Q: What does DFT (PBE) give for Sc2Nb2AuAg (space group P1) (P1 order)?
A: The cell volume per atom is 19.5 A^3/atom.

Task: estimate the r²SCAN+rVV10 result for BaSeF (space group Cmce).
Answer: E_f -2.92 eV/atom

Task: estimate the r2SCAN meta-GGA result for NaSnAs (space group #186).
Answer: E_f -0.42 eV/atom

Task: estimate the r2SCAN meta-GGA result for URh2Cd2 (space group I4/mmm).
Answer: E_f -0.35 eV/atom

Q: What does DFT (PBE) give for LuIr8 (space group #139)?
A: The cell volume per atom is 15.3 A^3/atom.

Q: What does DFT (PBE) give for TiInO3 (space group #161)?
A: The E_f is -2.13 eV/atom.

Q: What does DFT (PBEsol) give for cubic rubidium zinc fluoride?
A: The density ρ is 4.990 g/cm^3, the avg. NN distance r_NN is 2.222 Å, the lattice constant a is 4.105 Å and the average Rb-site bond length (12 nearest neighbors) is 2.902 Å.
In the lab, it shows a = 4.11 Å (cubic perovskite, low-temperature phase).

Q: What does DFT-LDA give for ordered Cd0.75Hg0.25Te (space group #215)?
A: The mixing energy relative to CdTe and HgTe in the F-43m structure is 2.760 meV/atom.

Q: What does r²SCAN+rVV10, from the elastic constants give for RbVCl3 (space group P63/mmc)?
A: The polycrystalline P-wave velocity V_P is 3.25 km/s, the polycrystalline shear wave velocity v_s is 1.56 km/s and the Debye characteristic temperature from elastic data is 166 K.

Q: What does DFT (PBEsol) give for antifluorite potassium selenide (under an applied pressure of 2 GPa)?
A: The cell volume per atom is 33.2 A^3/atom.
Measurements on K2Se (Fm-3m) at ambient pressure find a volume of 37.69 Å³/atom (diffraction).

Task: estimate the r²SCAN+rVV10 result for calcium chlorite (Ca(ClO2)2) (space group #12).
Answer: calculated band gap E_g 2.81 eV

Task: estimate the r²SCAN+U result for Na2Fe2MoO5 (space group P-1).
Answer: largest local moment 3.36 μ_B, saturation magnetization 0.00 T and energy of the lowest non-ferromagnetic order relative to the ferromagnetic state -11 meV per magnetic atom

Q: What does PW91 give for a nanosheet of titanium trichloride (TiCl3)?
A: The largest local magnetic moment (spin contribution) is 0.801 μ_B.

Q: What does r²SCAN+rVV10 give for Cu3SeS5 (space group #10)?
A: The density ρ is 4.75 g/cm^3, the E_compound − E_competing phases is 13 meV/atom, the cohesive energy is 3.58 eV/atom and the density of states at the Fermi level is 0.42 per eV per atom.

Q: What does r²SCAN+D4 give for ordered Mg0.5Zn0.5Cl2 (space group #12) ((100) biaxial strain, ε_∥ = +1.6%, ε_⊥ = 0) (remark: doubtful)?
A: The hole effective mass m_h* harmonically averaged over directions is 1.904 mₑ.

Q: What does MS2 give for the (11-20) face of ordered In0.5Al0.5Sb (space group #160) (slab thickness = 9.0 Å)?
A: The CBM depth below vacuum is 4.03 eV.